Calculated properties

Au2 Ba1 Ge2 (I4/mmm, no. 139) by GGA-PBE -> mean atomic volume 23.5 Å3/atom
alpha-alane (AlH3) by PET-OMAD-S (machine-learned potential) -> mean atomic volume 8.0 Å3/atom; vs measured: AlH3 (Pnnm): volume 9.52 Å³/atom (293 K, diffraction)
Co7 Li4 O14 (C2/m, no. 12) by r2SCAN+U -> mean atomic volume 9.1 Å3/atom
Ba2NiTaO6 (R-3m), compare: mixture by RPBE -> DFT-RPBE band gap energy E_g 0.89 eV